Experimental results

C (diamond, Fd-3m, 8 atoms per cell) | experimental | unit-cell volume 45 Å³
RbNdSe2 (R-3m, hexagonal axes, 12 atoms per cell, 153 K, X-ray diffraction) | experimental | unit-cell volume 383 Å³
InCuSe2 (I-42d, 16 atoms per cell, diffraction) | experimental | unit-cell volume 388 Å³
CdAs2 (tetragonal, I4122, 12 atoms per cell) | experimental | unit-cell volume 296 Å³
Ir3Ga5 (chimney-ladder, tP32, P-4n2, 32 atoms per cell) | experimental | unit-cell volume 482 Å³
Bi2MoO6 (Pca21, Z = 4, diffraction) | experimental | unit-cell volume 491 Å³
SmMn2Ge2 (CeAl2Ga2 type, I4/mmm, 10 atoms per cell) | experimental | unit-cell volume 180 Å³
NiPtF6 (R-3, hexagonal axes, 24 atoms per cell, diffraction) | experimental | unit-cell volume 288 Å³
Y5Si3 (Mn5Si3 type, P63/mcm, 16 atoms per cell) | experimental | unit-cell volume 385 Å³
Rb2SnBr6 (Fm-3m, 36 atoms per cell) | experimental | unit-cell volume 1200 Å³
Ba4Fe3S6F4 (Pnma, Z = 4, 293 K, diffraction) | experimental | unit-cell volume 1440 Å³
Be3Al2Si6O18 (P6/mcc, 58 atoms per cell, diffraction) | experimental | unit-cell volume 675 Å³
Ba2MnWO6 (Fm-3m, 40 atoms per cell, X-ray powder diffraction) | experimental | unit-cell volume 552 Å³
Nb2Te3O11 (P21212, Z = 2, diffraction) | experimental | unit-cell volume 481 Å³
GaAs (F-43m, 8 atoms per cell, diffraction) | experimental | unit-cell volume 181 Å³
MnO (cubic, Fm-3m, 8 atoms per cell, powder, 298 K, X-ray diffraction) | experimental | unit-cell volume 88 Å³